DFT results

Sr6Mg23Zn (Fm-3m) was studied in r²SCAN, quasi-harmonic to first order, at constant pressure, with the electrons' part, if any, where its r2SCAN-calculated heat capacity Cp at 300 K equals 741 J/(mol K).
CaBO2(OH) (P21/c) was studied in r²SCAN, quasi-harmonic to first order, at constant pressure, with the electrons' part, if any, where its r2SCAN-calculated heat capacity Cp at 300 K equals 85.8 J/(mol K).
elpasolite-type K2LiFeF6 (Fm-3m) was studied in r²SCAN, quasi-harmonic to first order, at constant pressure, with the electrons' part, if any, where its r2SCAN-calculated heat capacity Cp at 300 K equals 230 J/(mol K).
PdBi (P63/mmc) was studied in r²SCAN, quasi-harmonic to first order, at constant pressure, with the electrons' part, if any, where its r2SCAN-calculated heat capacity Cp at 300 K equals 50.8 J/(mol K).
Within r²SCAN, quasi-harmonic to first order, at constant pressure, with the electrons' part, if any, BaSn₃O₄ (P6̄2c) is found to have a r2SCAN-calculated heat capacity Cp at 300 K of 173.6 J/(mol K).
Sc₅Se₇ (P1̄) was studied in r²SCAN+rVV10, quasi-harmonic to first order, at constant pressure, with the electrons' part, if any, where its r2SCAN-calculated heat capacity Cp at 300 K equals 288 J/(mol K).
Al2W3N6 (P63/mcm) was studied in r²SCAN, quasi-harmonic to first order, at constant pressure, with the electrons' part, if any, where its r2SCAN-calculated heat capacity Cp at 300 K equals 184 J/(mol K).
quadruple perovskite CaCu₃Ti₄O₁₂ was studied in r²SCAN, quasi-harmonic to first order, at constant pressure, with the electrons' part, if any, where its r2SCAN-calculated heat capacity Cp at 300 K equals 396 J/(mol K).
LaPt₄B (P6/mmm) was studied in r²SCAN, quasi-harmonic to first order, at constant pressure, with the electrons' part, if any, where its r2SCAN-calculated heat capacity Cp at 300 K equals 142.2 J/(mol K).
Within r²SCAN, quasi-harmonic to first order, at constant pressure, with the electrons' part, if any, Zn₃BeSi₂O₈ (R3) is found to have a r2SCAN-calculated heat capacity Cp at 300 K of 234 J/(mol K).
Experimentally, LaAl2 (Fd-3m) has a heat capacity of 73.71 J/(mol K) (298 K). cubic Laves phase LaAl₂ was studied in r²SCAN, quasi-harmonic to first order, at constant pressure, with the electrons' part, if any, where its r2SCAN-calculated heat capacity Cp at 300 K equals 72.3 J/(mol K).
Within r²SCAN+rVV10, quasi-harmonic to first order, at constant pressure, with the electrons' part, if any, Ag2CdGeTe4 (I-4) is found to have a r2SCAN-calculated heat capacity Cp at 300 K of 194.4 J/(mol K).
Measurements on Zn2SiO4 (R-3) find a heat capacity of 123.3 J/(mol K) (willemite, 298 K). Zn2SiO4 (R-3) was studied in r²SCAN, quasi-harmonic to first order, at constant pressure, with the electrons' part, if any, where its r2SCAN-calculated heat capacity Cp at 300 K equals 123.2 J/(mol K).
Experiment gives SrMoO4 (I41/a) a heat capacity of 116.2 J/(mol K) (300 K). Within r²SCAN, quasi-harmonic to first order, at constant pressure, with the electrons' part, if any, scheelite-type SrMoO₄ is found to have a r2SCAN-calculated heat capacity Cp at 300 K of 115.8 J/(mol K).
Within r²SCAN, quasi-harmonic to first order, at constant pressure, with the electrons' part, if any, ZrSn2O6 (Pbcn) is found to have a r2SCAN-calculated heat capacity Cp at 300 K of 169.2 J/(mol K).
ScMnCo₂ (Fm3̄m) was studied in r²SCAN, quasi-harmonic to first order, at constant pressure, with the electrons' part, if any, where its r2SCAN-calculated heat capacity Cp at 300 K equals 96.0 J/(mol K).